When SrPbHfZrO6 (R3m) is calculated with GGA-PBE (remark: doubtful), the average distance from Sr to its 3 nearest neighbors is 2.662 Å. We ran r2SCAN meta-GGA on KSrAu2Si2 (P-6m2) and found that its bulk modulus K is 49 GPa. We ran GGA-PBE on CsCuNiSe2 (I-4m2) and found that its crystal density is 5.64 g/cc, its energy relative to competing phases is 80 meV per atom, its cohesive energy per atom is 3.35 eV per atom and its density of states at the Fermi level is 0.73 per eV per atom. When a two-dimensional structure of As2Se3 (P21/c) (thickness of 2 layers) is calculated with PBE+D3(BJ), the cleaving energy is 0.5 J/m^2. We ran PET-MAD-S 1.6+D3(BJ) (machine-learned potential) on InGaAlN3 (P3m1) (under biaxial strain of -1.6% in the (0001) plane) and found that its atomic volume is 12 Å^3/atom. We ran GGA-PBEsol on α-NaCoO2 and found that its atomic volume is 9 Å^3/atom. We ran HSE06 hybrid DFT on HgWO4 (C2/c) and found that its theoretical E_g (direct) is 4.20 eV, its crystal density is 8.86 g/cc and its energy relative to competing phases is 9 meV per atom. When it is measured, the density is 9.212 g/cm³ (monoclinic). We ran DFT-LDA on Ba2AlTaO6 (P4/mmm) and found that its theoretical energy band gap is 0.8 eV. When CsAgTe (P4/nmm) is calculated with r2SCAN meta-GGA, the atomic volume is 36 Å^3/atom. When LuTaW4 (F-43m) is calculated with anisotropic Eliashberg theory in PBEsol, the superconducting transition temperature from anisotropic Eliashberg theory is 0.0 K. We ran GGA-PBEsol on antifluorite Li2Te (3 GPa) and found that its atomic volume is 20 Å^3/atom. When Li2Te (Fm-3m) at ambient pressure is measured, the volume is 22.93 Å³/atom (diffraction). When KAsH2 (C2) is calculated with GGA-PBEsol, the formation energy is -0.2 eV per atom. When LaZn2 (P6/mmm) (1 GPa) is calculated with GGA-PBEsol, the a is 4.592 Å, the lattice parameter c is 3.466 Å, the crystal density is 7.074 g/cc, the mean nearest-neighbor separation is 2.823 Å, the smallest first-neighbour distance of zinc is 2.651 Å and the first-shell Zn bond distance (max.) is 2.651 Å. We ran non-SCC DFTB (tight binding) on α-quartz SiO2 (P3121) (+3.6% strain along [0001], no Poisson relaxation) and found that its energy difference ΔE with respect to the unstrained lattice is 3.260 meV per atom and its σ_uniaxial (tensile > 0) is 2.372 GPa. When Rb2CaBiI (P4/nmm) is calculated with rev-vdW-DF2, the crystal density is 3.97 g/cc and the energy relative to competing phases is 29 meV per atom. We ran r2SCAN meta-GGA on TlMo3Te3 (P63/m) and found that its shear modulus of elasticity is 21 GPa and its E is 52 GPa. We ran HSE06 hybrid DFT on Ba2HfSnO6 (P4/mmm) and found that its theoretical energy band gap is 5.2 eV. We ran HSE06 hybrid DFT on Ba2ZnN2 (I4/mmm) and found that its net spin moment is 0.0 μB/atom. We ran r2SCAN+rVV10 on Tl2GeAs2 (Ibam) and found that its crystal density is 7.65 g/cc, its energy relative to competing phases is 77 meV per atom, its cohesive energy per atom is 2.94 eV per atom and its density of states at the Fermi level is 0.22 per eV per atom. We ran PW91 on CrTaO4 (Cmmm) and found that its maximum site-projected spin moment is 2.788 Bohr magnetons. We ran r2SCAN meta-GGA on MgPdSn (F-43m) and found that its intermediate-to-maximum principal plasma frequency ratio is 1. We ran GGA-PBE on AgRh3 (Pm-3m) (remark: doubtful) and found that its D(E) averaged from about 0.4 eV below to about 0.4 eV above E_F is 1.674 states/eV per atom. We ran GGA-PBE on Mg2AlNbO6 (R3) and found that its net spin moment is 0.0 μB/atom. When GaBPSb (P3m1) (-4.5% uniaxial strain along [0001]) is calculated with MACE-MPA-0 (machine-learned potential), the energy difference ΔE with respect to the unstrained lattice is 17.73 meV per atom and the σ_uniaxial (tensile > 0) is -6.292 GPa. When SmAsO4 (I41/a) is calculated with r2SCAN meta-GGA, the formation energy is -2.6 eV per atom. When ZrTeSe (P3m1) is calculated with optB86b-vdW, the atomic volume is 28 Å^3/atom. When ZrHfCN (P4/mmm) is calculated with AM05, the atomic volume is 12 Å^3/atom. When WTaN2 (P3m1) (using the WMoN2 cell parameters) is calculated with r2SCAN meta-GGA, the theoretical energy band gap is 0.0 eV. When AgSnF7 (Cm) is calculated with an independent-particle absorption spectrum (r2SCAN, shifted to HSE06's gap), the optical birefringence at 589 nm is 0.326, the optical constant n at 589 nm is 1.76 and the theoretical blueshift of the optical absorption onset from the electronic band gap is 0.35 eV. We ran rSCAN on half-Heusler TiNiGe and found that its CBM effective mass is 0.93 m0. When fluorite-type AuGa2 is calculated with GGA-PBEsol, the bulk modulus K is 87 GPa. We ran r2SCAN meta-GGA on MnCoGa2 (I4/mmm) and found that its maximum local magnetic moment is 3.54 Bohr magnetons, its volume magnetization μ_0M is 0.00 T, its spin polarization ratio at the Fermi energy (absolute value) is 0.0 % and its energy gain of the FM state over the most stable alternative spin configuration is -3 meV per magnetic atom. Experimentally, MnCoGa2 (Fm-3m) has a saturation moment per atom of 0.335 μB (5 K, magnetometry).